Computed values

DFT-r2SCAN predicts that K₂PtS₂ [No. 36] has an effective mass of electrons of 0.75 m0.
HSE06 + SOC gives Cu₂GaAlSe₄ [No. 82] an intrinsic S at 900 K of -667 μV/K.
DFT-HSE06 predicts that MgAlSiN₃ [No. 9] has a calculated min. direct gap of 5.80 eV.
DFT-HSE06 gives ScTe [P63/mmc] (+1.6% biaxial strain in the (0001) plane) a frequency of the lowest Γ-point optical mode (negative values denote imaginary frequencies) of 74.86 cm-1.
DD-r2SCANH with spin-orbit coupling gives Li₂SnTeO₆ [No. 34] a calculated energy gap of 5.76 eV. When it is measured, the band gap is 4.0 eV.
DFT-PBEsol gives NbAu [No. 51] a room-temperature resistivity of 16.8 μΩ cm.
DFT-r2SCAN predicts that ScNi₃Ga₂ [No. 194] has a compression modulus of 147 GPa.
strained cells' levels (r2SCAN, without spin-orbit coupling) predicts that CuAuO₂ [No. 14] (temperature: 600, bands: hse06, carriers: electrons, doping: 19) has a conduction-band deformation potential of 3.3 eV.
DFT-r2SCAN predicts that MgNbRu₂ [No. 225] has a modulus of rigidity of 89.3 GPa, an E-modulus of 234 GPa, a Poisson's coefficient ν of 0.31, a D_calc of 8.78 g/cm^3, an incompressibility K of 203 GPa and an elastic anisotropy (universal index) of 0.01.
r2SCAN+rVV10 with HSE06 band edges predicts that Se on In's site in Zn3In2Se6 [R3] (site 3a at 0 0 0.16, in the growth that favours it most) has an energy of formation for net charge +1 with the electron chemical potential at the VBM of 1.00 eV, an energy of formation for net charge 0 with the electron chemical potential at the VBM of 1.73 eV, an energy of formation for net charge -1 with the electron chemical potential at the VBM of 2.78 eV, an energy of formation for net charge -2 with the electron chemical potential at the VBM of 4.94 eV and an energy of formation for net charge -3 with the electron chemical potential at the VBM of 6.98 eV.
DFT-r2SCAN predicts that Ca₅Se₄Te [No. 87] (remark: doubtful) has an effective mass of electrons of 0.39 m0.
DFT-r2SCAN predicts that Ni₂Ta₉S₆ [No. 189] has a modulus of rigidity of 66.3 GPa, an E-modulus of 172 GPa, a Poisson's coefficient ν of 0.30, a D_calc of 10.7 g/cm^3, an incompressibility K of 140 GPa and an elastic anisotropy (universal index) of 0.14.
r2SCAN+rVV10 gives ZnO(0001)A on a Si(111) substrate, lattice match 2 an interface separation energy of 2.52 J/m2, a minimum atom–atom distance between film and substrate of 1.62 Å and an interfacial dipole of 0.847 eV.
DFT-r2SCAN predicts that NiIr₅ [No. 65] has a Ni 3d projected DOS at the Fermi level (states/eV per Ni atom) of 1.00 and an Ir 5d projected DOS at the Fermi level (states/eV per Ir atom) of 0.94.
DFT-r2SCAN predicts that CuSnSbO6 [P42nm] has a size of the spin moment per copper atom with spin-orbit interaction included of 1.05 μB.
DFT-PBEsol predicts that CrRh₁₂Zn₃ [No. 123] has a C13 of 204.9 GPa, a C33 of 327.6 GPa, a C44 of 134.8 GPa, a maximum site-projected spin moment of 1.090 μB, a Hill-averaged Poisson ratio of 0.317 and a polycrystalline longitudinal sound velocity of 5.790 km s⁻¹.
DFT-r2SCAN predicts that Sr₅PdAu₂ [No. 140] has an electron count per formula unit in the interstitial region of 0.13.
DFT-r2SCAN predicts that Y₃Mg₃CuZn₂ [No. 189] has a maximum ρλ over the transport axes of 23.6 ×10⁻¹⁶ Ω m².
r2SCAN+rVV10 with HSE06 band edges gives NaCl(100) on a Na₂HgO₂(001) substrate a valence band offset Ev(film) − Ev(substrate) of -2.62 eV and a conduction band offset Ec(film) − Ec(substrate) of 1.28 eV.
r2SCAN with HSE06 band edges predicts that substitutional holmium on the bismuth site (Ho_{Bi}) in BiMg₂O₂(PO₄) [No. 62] has a 0–0 transition energy for electron capture starting from charge state +1 of 4.06 eV, a reorganization energy for electron capture by the q = +1 defect of 1.06 eV, a mean energy of the phonons coupled to electron capture by a center of charge +1 of 55 meV, a lower limit on the Huang–Rhys factor for electron capture by a center of charge +1 of 19.5, a configuration-coordinate crossing-point barrier for electron capture by the +1 charge state of 2.11 eV and an emission peak energy for radiative electron capture in charge state +1 of 3.00 eV.
DFT-r2SCAN gives Ni3Pt2Au [P4/mmm] a mean Bader charge on nickel atoms of 0.40 e, a mean Bader charge on platinum atoms of -0.43 e and a mean Bader charge on gold atoms of -0.34 e.
r2SCAN + SOC gives Sc₂MnFe₃ [No. 194] a scandium orbital moment m_orb for S ∥ c of -0.003 μB and a Sc orbital moment for magnetization along the a axis of -0.001 μB.
HSE06 + SOC gives electron transport in BaMg₂Se₃ [No. 71] a thermopower S with 1e+18 carriers/cm³ at 300 K of -381 μV/K, a thermopower S with 1e+19 carriers/cm³ at 300 K of -192 μV/K and a thermopower S with 1e+20 carriers/cm³ at 300 K of -59 μV/K.
r2SCAN+U predicts that CuFeCrO₃ [No. 147] has a largest local moment of 3.92 μB, a μ_0M_s of 0.16 T and an absolute value of the spin polarization at EF of 36 %.